## Ba3CeAl2O8 (P-3m1)
HSE06 results
calculated direct band gap: 3.29 eV
calculated band gap with SOC: 3.20 eV

## RbSn2Br5 (I4/mcm), on the r2SCAN+rVV10 structure
DD-RSH-CAM with spin-orbit coupling results
calculated direct band gap: 3.85 eV
lab value: band gap = 3.08 eV (powder, diffuse reflectance)

## CeTe2O6 (Pbcn)
HSE06 results
calculated direct band gap: 2.58 eV
calculated band gap with SOC: 2.35 eV

## NH4AgZn2F6 (Pmn21)
HSE06 results
calculated direct band gap: 4.42 eV
calculated band gap with SOC: 4.30 eV